Within r2SCAN+rVV10 with HSE06 band edges, a vacant Ge site in Ag2HgGeTe2S2 in C2, monoclinic (in the growth that favours it most) is found to have an energy of defect formation with the Fermi level at the gap centre of 1.65 eV.

In experiments on BNbO4 (I41/amd), the volume is 8.81 Å³/atom (diffraction). Within r2SCAN, BNbO4 in F-43m, cubic is found to have a V/N of 18.3 Å3/atom.

N on Zn's site in ZnCN2 in I-42d was studied in r2SCAN with HSE06 band edges, where its zero-phonon line for electron capture in charge state 0 equals 3.27 eV, its Franck–Condon shift for electron capture at charge 0 equals 0.59 eV, its average phonon energy for electron capture in charge state 0 equals 62 meV, its lower-bound estimate of the Huang–Rhys parameter S for electron trapping in charge state 0 equals 9.5, its classical electron capture barrier for charge state 0 equals 3.03 eV and its luminescence peak if a centre of charge 0 captures an electron radiatively equals 2.68 eV.

Sb incorporated on the Se sublattice in GaPSe4 in P-42c, tetragonal (1 in 32) was studied in r2SCAN+D3(BJ)-ATM, where its net magnetic moment of the simulation cell (spin only) equals 1 Bohr magnetons and its maximum atom-resolved spin moment equals 0.185 Bohr magnetons.